Calculated properties

PBEsol+DMFT run on monoclinic NiCu₆ intermetallic (space group C2/m) finished: linear specific heat coefficient γ = 8.386 mJ/(mol K²)
PBEsol+DMFT run on ZrTiAg, (100) film, about 9 Å thick finished: linear specific heat coefficient γ = 9.627 mJ/(mol K²)
PBEsol+DMFT run on tetragonal ruthenium iridium cobalt silicide (Ru₄IrCoSi₂) (space group P4̄m2) finished: linear specific heat coefficient γ = 43.032 mJ/(mol K²)
PBEsol+DMFT run on Ni3In (space group Pm-3m) finished: linear specific heat coefficient γ = 26.224 mJ/(mol K²); vs experiment: Ni3In (P63/mmc): Sommerfeld coefficient 51.6 mJ/(mol K²) (with the phonons' share taken from Ni₃Sn, at a low temperature, from the heat capacity, on a sintered polycrystal)
PBEsol+DMFT run on orthorhombic Y₅ScIr₃Pd₃ intermetallic (space group Imm2) finished: linear specific heat coefficient γ = 14.53 mJ/(mol K²)
PBEsol+DMFT run on monoclinic RuAl₃ intermetallic (space group C2/c) finished: linear specific heat coefficient γ = 9.044 mJ/(mol K²)
PBEsol+DMFT run on orthorhombic CoPd₂Pt₂Ni₄ intermetallic (space group Imm2) finished: linear specific heat coefficient γ = 153.00 mJ/(mol K²)
PBEsol+DMFT run on Cu2Co2PtNi (space group P4/mmm), -0.5% biaxial strain in the (001) plane finished: linear specific heat coefficient γ = 124.68 mJ/(mol K²)